Calculated properties

Formula, Symmetry, Case, experiment, Method, Remark, Result
MnO2, #166, -, "MnO2 (rutile, P42/mnm): ordered moment = 2.34 μB (for Mn, neutron scattering)", r2SCAN+U+rVV10, -, magnetic moment on the manganese atom 2.70 μB; magnetic moment on the oxygen atom -0.05 μB
Nb(110) on Al2O3(100) (β-gallia structure), -, -, -, r2SCAN+rVV10 with HSE06 band edges, -, n-type Schottky barrier 2.00 eV
amorphous Zr0.53Hf0.4La0.07O0.786N0.786, -, -, -, r2SCAN+rVV10, a learned potential made the glass, average BEC of Hf 4.87 e; average BEC of La 4.43 e; average BEC of N -3.45 e; average BEC of O -2.82 e; average BEC of Zr 5.06 e
TlF(100) [Pbcm] covered by Al(111) [Fm-3m], -, -, -, r2SCAN+rVV10, this method failed a lab check: work of separation, interfacial work of separation 0.37 J/m2
C14H12MnN2O6, #14, -, -, r2SCAN+rVV10, -, maximum spin moment within an atomic sphere 4.18 μB; average spin splitting within 1 eV below the valence band maximum 0.003 eV; average spin splitting in the lowest 1 eV of unoccupied states 0.010 eV; stabilization energy of the best altermagnetic state over the best competing magnetic state -0.2 meV per magnetic atom
KPuSn2Br8, #10, -, -, r2SCAN+rVV10, -, E_form -1.34 eV per atom
Co3MnO8, #166, calculated at 300 K, -, r2SCAN+U+rVV10, -, median MFP of heat-carrying phonons 130 nm; thermal-conductivity-weighted median phonon group velocity 5.0 km/s; median lifetime of the phonons responsible for heat conduction 22 ps
Rb3Au7, #65, -, -, DFT-r2SCAN, -, interband ε2 at 3 eV 8.1; interband ε2 at 5 eV 4.1
SrCuScS3, #12, -, "SrCuScS3 (Cmcm): band gap = 2.24 eV (powder, diffuse reflectance)", DFT-HSE06, -, calculated minimum vertical gap between the valence and conduction bands 1.45 eV; calculated Eg^SOC 1.37 eV
Zr2AgZn, #123, -, -, DFT-r2SCAN, -, volume 19.1 Å³/atom
molybdenite (MoS2), #194, oxygen-hydrogen pair (O_S–H_i), -, DFT-HSE06, -, "binding energy (EF at the VBM, energy released on pairing) 0.96 eV; binding energy (EF at midgap, energy released on pairing) 0.96 eV; binding energy (EF at the CBM, energy released on pairing) 0.66 eV; binding energy (neutral pair from neutral constituents, energy released on pairing) 0.90 eV"
Cd4Te3Se, #215, tellurium vacancy (V_Te), -, DD-RSH-CAM, further charges may be stable, (0/+2) thermodynamic transition level above the valence band edge 1.19 eV; (0/+2) thermodynamic transition level below the conduction band edge 0.65 eV
MgAs2I8, #2, -, -, r2SCAN+rVV10, -, convex hull distance ΔE_hull 17 meV/atom; cohesive energy (E_coh) 2.24 eV per atom; mass density 4.87 g/cm^3; DFT+SOC formation energy -0.450 eV per atom
RuIr5Ga4, #123, -, -, DFT-r2SCAN, -, Ru 4d orbital occupancy per atom 7.1; occupied Ru 4d band center relative to the Fermi level -3.19 eV; Ir 5d orbital occupancy per atom 8.0; occupied Ir 5d band center relative to the Fermi level -3.18 eV; Ga 4s orbital occupancy per atom 1.0; occupied Ga 4s band center relative to the Fermi level -8.29 eV
CsAs2Te4, P-1, -, -, DFT-HSE06, -, calculated minimum vertical gap between the valence and conduction bands 1.47 eV; calculated Eg^SOC 1.30 eV
AuSiAs, #148, "temperature: 600, bands: hse06, doping: 21", -, "Boltzmann transport with scattering in proportion to the density of states (r2SCAN's bands fitted to HSE06's, with spin-orbit coupling)", -, "Seebeck coefficient at 600 K and an electron concentration of 10²¹ cm⁻³ with a scattering rate proportional to the density of states -16 μV K⁻¹; p-type Seebeck coefficient S (p = 10²¹ cm⁻³, T = 600 K, τ⁻¹ ∝ DOS) 26 μV K⁻¹"
C13H16O3Si, #9, -, -, r2SCAN+rVV10, -, average Bader volume of H 6.7 Å3; average Bader volume of Si 4.6 Å3; average Bader volume of C 10.5 Å3; average Bader volume of O 16.5 Å3
RhNiZn2, #123, -, -, SOGGA, -, lowest optical phonon frequency at Γ (imaginary shown as negative) 86.79 cm-1
Ti4TaCo3, #123, "ε_[110] = +0.8%, uniaxial", -, WC, -, "near-Fermi-level density of states (DOS, window half-width ≈ 0.2 eV) 1.031 states/eV per atom"
C20H10F2N2O2, #14, -, -, r2SCAN+rVV10, -, average Bader volume of C 9.2 Å3; average Bader volume of H 5.5 Å3; average Bader volume of O 17.2 Å3; average Bader volume of N 13.6 Å3; average Bader volume of F 16.1 Å3
I4/mmm TiAl3(112) on Cm ScAl3N4(010) [wurtzite (11-20)], -, -, -, r2SCAN+rVV10, -, d_min (film–substrate) 1.93 Å; interface dipole barrier 1.43 eV
MnCo4Ga5, #123, -, -, DFT-r2SCAN, -, Mn phonon band center 182 cm-1; Co phonon band center 193 cm-1; Ga phonon band center 185 cm-1
ZrS2, R-3m, -, -, r2SCAN + SOC, "The undoped crystal's own electrons and holes change the coefficient by 10 μV/K or more up to 10¹⁸ per cm³ at 900 K, and the second set's often at heavier doping and lower temperature too. Those values hang on the gap, and on giving electrons and holes the same relaxation time. r2SCAN usually makes a gap too narrow. HSE06 gives these bands a gap of 1.62 eV", Seebeck coefficient at zero doping and T = 600 K -156 μV K⁻¹; Seebeck coefficient at zero doping and T = 900 K -105 μV K⁻¹
Ca4Pu3TiN8, #166, -, -, DFT-r2SCAN, -, Pu spin moment magnitude (with SOC) 3.45 μB; Ti spin moment magnitude (with SOC) 0.23 μB; total spin moment (SOC included) 11.53 μB per formula unit
Ag3I2Cl, P3m1, -, -, DFT-HSE06, -, calculated energy band gap 2.16 eV
ScZrIrPt, #216, -, -, DFT-r2SCAN, -, density of states at the Fermi energy 0.67 per eV per atom
LaInBi2, #123, -, -, r2SCAN+rVV10, -, volume 29.6 Å³/atom
calcium titanate-type MgAl2O4, -, "oxygen vacancy (V_O), site (0, 0.27, 0.61), multiplicity 8, Wyckoff letter f", -, r2SCAN with HSE06 band edges, further charges may be stable, "E_ZPL (electron capture, initial charge +2) 3.57 eV; lattice relaxation energy for electron capture by the +2 charge state 1.73 eV; average vibrational quantum for electron capture by a centre of charge +2 72 meV; HR factor S, lower limit (e⁻ capture, charge state +2) 23.8; classical ΔEb for nonradiative electron capture at charge +2 0.49 eV; peak photon energy emitted if electron capture by the +2 charge state is radiative 1.85 eV"
tungsten bronze K2LaTa5O15, -, -, -, r2SCAN shifted to the HSE06 gap, -, lowest photon energy with direct absorption coefficient α_dir ≥ 1 μm⁻¹ 4.68 eV; calculated E_onset − Eg 0.61 eV; lowest photon energy with direct absorption coefficient α_dir ≥ 10 μm⁻¹ 4.97 eV; α at 589 nm (direct transitions only) 0.00 per μm; ideal solar cell efficiency for a 0.5 μm thick absorber with direct absorption only 0.0 %
GaF3, R-3c, Ce on Ga's site, -, r2SCAN with HSE06 band edges, -, no-phonon line energy for hole trapping by the defect in charge state 0 4.84 eV; reorganisation energy λ for hole capture by a centre of charge 0 1.38 eV; average phonon energy ⟨ħω⟩ for hole trapping at a defect of charge 0 65 meV; lower limit of the Huang-Rhys parameter for hole capture at q = 0 21.2; classical activation energy for non-radiative capture of a hole by the defect with charge 0 2.16 eV; PL peak position for radiative hole capture by the 0 charge state 3.46 eV
Sc5InGaN7, #160, "titanium at the scandium position (Ti_Sc) (site 3 of 5), Ti doping level: 20%", -, DFT-r2SCAN, doubtful, net spin magnetization integrated over the cell 0.156 μB; maximum local spin moment 0.101 μB
Au2(SeO3)2(SeO4), #36, -, -, r2SCAN+D4, -, shear modulus μ 20 GPa; Young's modulus E 50 GPa